| Formula | Symmetry | System | lab value | Theory | Remark | Result |
|---|---|---|---|---|---|---|
| Li3Zn2SbO6 | C2/m | Co on Zn's site | - | DD-RSH-CAM | - | ε(+2/+1) − E_v 1.09 eV; E_c − ε(+2/+1) 5.26 eV; ε(+1/0) − E_v 1.41 eV; E_c − ε(+1/0) 4.94 eV |
| calcium titanium oxide Ca2Ti7O16 | R-3 | mobile electrons | - | HSE06 + spin-orbit coupling | The electrons are so heavy that they may hop rather than move in bands, which the calculation assumes | S at carrier concentration 1e+18 cm⁻³ and T = 900 K -877 μV/K; S at carrier concentration 1e+19 cm⁻³ and T = 900 K -679 μV/K; S at carrier concentration 1e+20 cm⁻³ and T = 900 K -481 μV/K; S at carrier concentration 1e+21 cm⁻³ and T = 900 K -281 μV/K |
| Zr2Ni2Bi | P4/mbm | - | - | r²SCAN | - | N_4d(E_F) of Zr in states/(eV·Zr atom) 0.54; N_3d(E_F) of Ni in states/(eV·Ni atom) 0.22; N_6s(E_F) of Bi in states/(eV·Bi atom) 0.030; N_6p(E_F) of Bi in states/(eV·Bi atom) 0.13 |
| TlHSeO3 | P-1 | - | - | r²SCAN | - | E_hull 0.0 meV/atom; cohesive energy (E_coh) 3.49 eV/atom; ρ 5.96 g/cc; E_form (SOC) -0.879 eV/atom |
| CsCuO | I4/mmm | - | - | HSE | - | theoretical E_g 2.46 eV |
| BaCaAu2In intermetallic | I-4m2 | - | - | r²SCAN | - | shear modulus G 15.5 GPa; tensile modulus 41.9 GPa; Poisson's ratio 0.36; ρ 8.12 g/cc; B 48.9 GPa; universal anisotropy factor A_U 0.51 |
| Pd4Cu3Au intermetallic | Pmma | - | - | r²SCAN | - | DOS at E_F 0.52 per eV per atom |
| palladium gold antimonide Pd8AuSb2 | Cm | - | - | r²SCAN | - | average volume per atom 16.8 Å³ per atom |
| yttrium diselenide (YSe2) | P21/c | mobile electrons | - | HSE06 + spin-orbit coupling | - | (PF/τ)_max (600 K, abs(S) ≥ 100 μV/K) 7.9 ×10¹⁰ W/(m K² s); (PF/τ)_max (900 K, abs(S) ≥ 100 μV/K) 13 ×10¹⁰ W/(m K² s) |
| barium chromium niobium oxide Ba4CrNb3O12 | Im-3m | - | - | r²SCAN+U | - | N_5d(E_F) of Ba in states/(eV·Ba atom) 0.028; N_3d(E_F) of Cr in states/(eV·Cr atom) 0.087; N_4d(E_F) of Nb in states/(eV·Nb atom) 0.94; N_2p(E_F) of O in states/(eV·O atom) 0.062 |
| (110)-oriented L10 PtHg surface | - | 12.6 Å film | - | WC | - | workfunction 4.01 eV |
| TaNi intermetallic | P4/nmm | +1.5% biaxial strain in the (001) plane | - | HISS | - | lowest ω_opt(Γ) (< 0 if imaginary) 148.4 1/cm |
| calcium bismuth oxide CaBi2O5 | Cmcm | - | - | r²SCAN | - | R(450 nm) 14 %; R(550 nm) 11 %; R(633 nm) 22 %; R(650 nm) 28 % |
| Y2Se2Te | Immm | - | - | GAM | - | E_f -1.29 eV/atom |
| 1L-ZrSe2/1L-Mo0.25W0.75Te2 | - | - | - | r²SCAN+rVV10 | unreliable, as it has next to no gap | binding energy per unit area 15.8 meV/Å²; interlayer spacing 3.61 Å; interface dipole barrier 0.221 eV |
| Hf6Nb2Mn11 intermetallic | R-3m | - | - | r²SCAN | - | bulk elastic modulus 99 GPa |
| amorphous Al38La2O60 | - | - | - | r²SCAN | a learned potential made the glass | static dielectric constant ε_0 9.292 |
| Ag5GeO4 | P21/c | - | - | r²SCAN | - | shear modulus G 23 GPa; tensile modulus 64 GPa |
| La0.5Bi0.5ScO3/K0.5Na0.5NbO3 heterojunction grown on La0.5Y0.5Al0.25Lu0.75O3(001) | - | - | - | a dielectric-dependent hybrid + spin-orbit coupling | this method failed a lab check: barrier for electrons | conduction band offset of K0.5Na0.5NbO3 with respect to La0.5Bi0.5ScO3 -1.663 eV |
| La4O4Se3 | Amm2 | - | band gap 1.89 eV (diffuse reflectance) | HSE | - | theoretical E_g 2.40 eV |
| UO(AsO4) | C2/c | - | - | HSE | - | theoretical min. direct gap 3.75 eV |
| TiNi4P2 | P42/mnm | - | - | r²SCAN | - | number of 3d electrons per titanium atom in filled states 3.0; occupied Ti 3d band center relative to the Fermi level -2.16 eV; number of 3d electrons per nickel atom in filled states 8.8; occupied Ni 3d band center relative to the Fermi level -2.43 eV; number of 3p electrons per phosphorus atom in filled states 3.9; occupied P 3p band center relative to the Fermi level -5.61 eV |
| CoAg3C6P6 | P-31m | - | - | r²SCAN | - | electron effective mass 1.94 m_e |
| tetragonal SrCrO3 | P4/mmm | - | - | r²SCAN+U | - | real part ε_1 of the complex permittivity for 633 nm light 4.4; imaginary relative permittivity (2nk) at 633 nm 1.7 |